DFT results

* Li3Mg2ReO6 in C2/m: r²SCAN volume 9.2 A^3/atom
* tetragonal SnPtFeO6 in P42nm: r²SCAN+U volume 11.2 A^3/atom
* Bi2O2Se in I4/mmm: optB86b-vdW volume 18.7 A^3/atom; vs experiment: volume 18.49 Å³/atom (diffraction)
* orthorhombic UScLiS4 in Imma: r²SCAN volume 23.4 A^3/atom